First-principles data

At the r2SCAN level, IrF₃ (space group R-3c) (calculated at 300 K) shows a lattice heat conductivity of 26 W/mK, a k_L (no isotope scattering) of 26 W/mK, a phonon thermal conductivity κ_ph in grains of size 100 nm of 16 W/mK, a phononic thermal diffusivity of 9.6 mm²/s, a C_V of 2.74 MJ/(m³ K) and a heat-capacity-weighted anharmonic phonon linewidth as a percentage of frequency of 2.1.
At the r2SCAN level, HgCu₂SiS₄ (space group I-42m) (calculated at 300 K) shows a lattice heat conductivity of 1.4 W/mK, a k_L (no isotope scattering) of 1.5 W/mK, a phonon thermal conductivity κ_ph in grains of size 100 nm of 1.0 W/mK, a phononic thermal diffusivity of 0.75 mm²/s, a C_V of 1.92 MJ/(m³ K) and a heat-capacity-weighted anharmonic phonon linewidth as a percentage of frequency of 4.4.
At the r2SCAN level, TiAl₁₀Ba₃O₂₀ (space group C2/m) (calculated at 600 K) shows a lattice contribution to the thermal conductivity parallel to a of 2.7 W/mK, a lattice thermal conductivity along the b axis of 2.2 W/mK and a κ_L along c of 3.0 W/mK.
At the r2SCAN level, NbO2 (space group P-1) (at 600 K) (remark: metallic, and in good metals electrons carry most of the heat; the lattice part leaves out scattering by electrons, so may be too high) shows a lattice contribution to the thermal conductivity parallel to a of 3.6 W/mK, a lattice thermal conductivity along the b axis of 3.8 W/mK and a κ_L along c of 4.0 W/mK.
At the r2SCAN level, SrBOF₃ (space group P2₁/c) (calculated at 600 K) shows a lattice contribution to the thermal conductivity parallel to a of 1.1 W/mK, a lattice thermal conductivity along the b axis of 0.89 W/mK and a κ_L along c of 2.4 W/mK.
According to r2SCAN, alpha-P₃N₅ (space group C2/c) (calculated at 600 K) has a lattice heat conductivity of 4.7 W/mK, a k_L (no isotope scattering) of 4.7 W/mK, a phonon thermal conductivity κ_ph in grains of size 100 nm of 4.3 W/mK, a phononic thermal diffusivity of 1.7 mm²/s, a C_V of 2.69 MJ/(m³ K) and a heat-capacity-weighted anharmonic phonon linewidth as a percentage of frequency of 3.7.
At the r2SCAN level, Mg₃CaSi₄O₁₂ (space group C2) (calculated at 300 K) shows a lattice heat conductivity of 5.9 W/mK, a k_L (no isotope scattering) of 5.9 W/mK, a phonon thermal conductivity κ_ph in grains of size 100 nm of 4.4 W/mK, a phononic thermal diffusivity of 2.4 mm²/s, a C_V of 2.50 MJ/(m³ K) and a heat-capacity-weighted anharmonic phonon linewidth as a percentage of frequency of 1.4.
At the r2SCAN level, BiRbO₂ (space group C2/c) (calculated at 300 K) shows a lattice contribution to the thermal conductivity parallel to a of 2.0 W/mK, a lattice thermal conductivity along the b axis of 0.91 W/mK and a κ_L along c of 3.2 W/mK.
At the r2SCAN level, YLaO₂Te (space group I4mm) (calculated at 600 K) shows a lattice contribution to the thermal conductivity parallel to a of 3.3 W/mK, a lattice thermal conductivity along the b axis of 3.3 W/mK and a κ_L along c of 1.1 W/mK.
At the r²SCAN+rVV10 level, YAsS3 (space group Ama2) (at 300 K) shows a lattice contribution to the thermal conductivity parallel to a of 1.4 W/mK, a lattice thermal conductivity along the b axis of 1.4 W/mK and a κ_L along c of 0.97 W/mK.
According to r2SCAN, BaCuF5 (space group Immm) (at 300 K) has a lattice heat conductivity of 1.3 W/mK, a k_L (no isotope scattering) of 1.3 W/mK, a phonon thermal conductivity κ_ph in grains of size 100 nm of 1.2 W/mK, a phononic thermal diffusivity of 0.50 mm²/s, a C_V of 2.58 MJ/(m³ K) and a heat-capacity-weighted anharmonic phonon linewidth as a percentage of frequency of 7.2.
According to r²SCAN+rVV10, monoclinic GaTe (space group C2/m) (at 300 K) has a lattice heat conductivity of 5.4 W/mK, a k_L (no isotope scattering) of 5.5 W/mK, a phonon thermal conductivity κ_ph in grains of size 100 nm of 2.9 W/mK, a phononic thermal diffusivity of 4.1 mm²/s, a C_V of 1.30 MJ/(m³ K) and a heat-capacity-weighted anharmonic phonon linewidth as a percentage of frequency of 0.81. In experiments on it, the thermal conductivity is 8 W/(m K) (single crystal, 300 K, laser flash).
At the r²SCAN+rVV10 level, Sr₄SbPO (space group I4mm) (calculated at 300 K) shows a lattice contribution to the thermal conductivity parallel to a of 1.9 W/mK, a lattice thermal conductivity along the b axis of 1.9 W/mK and a κ_L along c of 1.3 W/mK.
According to r2SCAN, RuAsP (space group Pmn2₁) (calculated at 600 K) has a lattice contribution to the thermal conductivity parallel to a of 16 W/mK, a lattice thermal conductivity along the b axis of 14 W/mK and a κ_L along c of 16 W/mK.
According to r2SCAN, SrTi(PO4)2 (space group C2/c) (at 300 K) has a lattice contribution to the thermal conductivity parallel to a of 1.9 W/mK, a lattice thermal conductivity along the b axis of 3.5 W/mK and a κ_L along c of 2.5 W/mK.
At the r2SCAN level, MgRbBO₃ (space group P2₁3) (calculated at 300 K) shows a lattice heat conductivity of 2.1 W/mK, a k_L (no isotope scattering) of 2.1 W/mK, a phonon thermal conductivity κ_ph in grains of size 100 nm of 1.6 W/mK, a phononic thermal diffusivity of 1.0 mm²/s, a C_V of 2.08 MJ/(m³ K) and a heat-capacity-weighted anharmonic phonon linewidth as a percentage of frequency of 3.2.
According to r²SCAN+rVV10, Sr₂BaTe₃ (space group P-3m1) (calculated at 300 K) has a lattice contribution to the thermal conductivity parallel to a of 6.7 W/mK, a lattice thermal conductivity along the b axis of 6.7 W/mK and a κ_L along c of 6.9 W/mK.
At the r²SCAN+U level, VCaP₂O₇ (space group P-1) (calculated at 600 K) shows a lattice heat conductivity of 1.9 W/mK, a k_L (no isotope scattering) of 1.9 W/mK, a phonon thermal conductivity κ_ph in grains of size 100 nm of 1.7 W/mK, a phononic thermal diffusivity of 0.61 mm²/s, a C_V of 3.07 MJ/(m³ K) and a heat-capacity-weighted anharmonic phonon linewidth as a percentage of frequency of 5.0.
According to r²SCAN+rVV10, Ba2ZnAsN (space group P21/m) (at 300 K) has a lattice heat conductivity of 2.6 W/mK, a k_L (no isotope scattering) of 2.6 W/mK, a phonon thermal conductivity κ_ph in grains of size 100 nm of 1.8 W/mK, a phononic thermal diffusivity of 1.7 mm²/s, a C_V of 1.50 MJ/(m³ K) and a heat-capacity-weighted anharmonic phonon linewidth as a percentage of frequency of 2.2.
At the r2SCAN level, ScZn₂SbO₆ (space group R3) (calculated at 600 K) shows a lattice heat conductivity of 2.5 W/mK, a k_L (no isotope scattering) of 2.5 W/mK, a phonon thermal conductivity κ_ph in grains of size 100 nm of 2.1 W/mK, a phononic thermal diffusivity of 0.71 mm²/s, a C_V of 3.47 MJ/(m³ K) and a heat-capacity-weighted anharmonic phonon linewidth as a percentage of frequency of 6.1.
At the r2SCAN level, SrCuS₂O₈ (space group P-1) (calculated at 300 K) shows a lattice heat conductivity of 1.8 W/mK, a k_L (no isotope scattering) of 1.8 W/mK, a phonon thermal conductivity κ_ph in grains of size 100 nm of 1.6 W/mK, a phononic thermal diffusivity of 0.76 mm²/s, a C_V of 2.33 MJ/(m³ K) and a heat-capacity-weighted anharmonic phonon linewidth as a percentage of frequency of 4.2.
At the r2SCAN level, RuY₆O₁₂ (space group R-3) (calculated at 300 K) shows a lattice contribution to the thermal conductivity parallel to a of 3.1 W/mK, a lattice thermal conductivity along the b axis of 3.1 W/mK and a κ_L along c of 3.8 W/mK.
At the r²SCAN+rVV10 level, BaCa2Bi2 (space group P-3m1) (at 300 K) shows a lattice contribution to the thermal conductivity parallel to a of 3.0 W/mK, a lattice thermal conductivity along the b axis of 3.0 W/mK and a κ_L along c of 3.1 W/mK.
At the r2SCAN level, ZnPtF6 (space group R-3) (at 600 K) shows a lattice heat conductivity of 3.3 W/mK, a k_L (no isotope scattering) of 3.3 W/mK, a phonon thermal conductivity κ_ph in grains of size 100 nm of 2.9 W/mK, a phononic thermal diffusivity of 1.0 mm²/s, a C_V of 3.19 MJ/(m³ K) and a heat-capacity-weighted anharmonic phonon linewidth as a percentage of frequency of 6.3.